| crystal | symmetry | case | theory | remark | magnetization M [Bohr magnetons per atom] | experiment |
|---|---|---|---|---|---|---|
| Sr7LaIr4Nb4O24 | P1, #1 | - | r²SCAN | - | 0.00 | - |
| HfAsTe | Immm, #71 | - | r²SCAN | - | 0.00 | - |
| VPt3 | Pm-3m | - | r2SCAN+SOC | doubtful | 0.34 | saturation moment per atom 0.025 μB (4.2 K, high-field magnetization to 150 kOe) |
| Ge3Si2O(PO4)6 | P-31c | - | HSE06 | - | 0.00 | - |
| chalcopyrite cadmium tin diarsenide | I-42d, #122 | - | r2SCAN+rVV10 | - | 0.00 | - |
| LiBa2Fe2N3 | C2/c, #15 | - | r²SCAN | - | 0.00 | - |
| La2Fe14C | P42/mnm | - | r²SCAN | - | 2.01 | La2Fe14C (phase not stated): saturation moment per atom 1.62 μB (4.2 K, applied field up to 7 T) |
| Cs2Cu3HgF12 | C2/m, #12 | - | r²SCAN | - | 0.09 | - |
| UIBr6 | C2/m | - | r2SCAN+rVV10 | - | 0.12 | - |
| Rb3CrF7 | P4/mbm, #127 | - | r2SCAN+U | - | 0.00 | - |
| Ir2CoPt | R3m, #160 | (11-20) face, 8.1 Å slab | vdW-DF2 | - | 0.48 | - |
| Fe2Sb3 | R-3c | - | HSE06 | - | 1.05 | - |
| NaTlMn2I8 | P-3, #147 | - | r2SCAN+U+rVV10 | - | 0.67 | - |
| Hf5B6 | Cmmm, #65 | - | r²SCAN | - | 0.00 | - |
| LiRuAs2O6 | R3, #146 | - | r²SCAN | not the ground state; doubtful | 0.30 | - |
| LiInS2 | I41/amd | - | r²SCAN | - | 0.00 | - |